Ni3Sn-type LaAl3 (space group P63/mmc) by DFT-r2SCAN → formation energy -0.49 eV per atom [measured: formation enthalpy -176 kJ/mol (powder, direct calorimetry)]
rhombohedral AlLuIn$_2$S$_6$ (space group R3) by DFT (LDA) (remark: doubtful: it includes the strain energy of another functional's geometry) → formation energy -1.14 eV per atom